Computed values

With PBE+D3(BJ), we obtain for β-ZrNCl (at 6 GPa) a volume per atom of 15.8 Å³ per atom. As measured, ZrNCl (R-3m) at ambient pressure has a volume of 17.29 Å³/atom (diffraction).
With HSE06, we obtain for Li1 N1 Zn1 [Pnma, #62] a volume per atom of 9.8 Å³ per atom. Experiment gives Li1 N1 Zn1 (F-43m) a volume of 9.67 Å³/atom (diffraction).
With r2SCAN, we obtain for B1 H1 Mo2 [Cmcm, #63] a volume per atom of 9.6 Å³ per atom.
With r2SCAN+rVV10, we obtain for Cl4 Sn1 [P21/c, #14] a volume per atom of 29.8 Å³ per atom.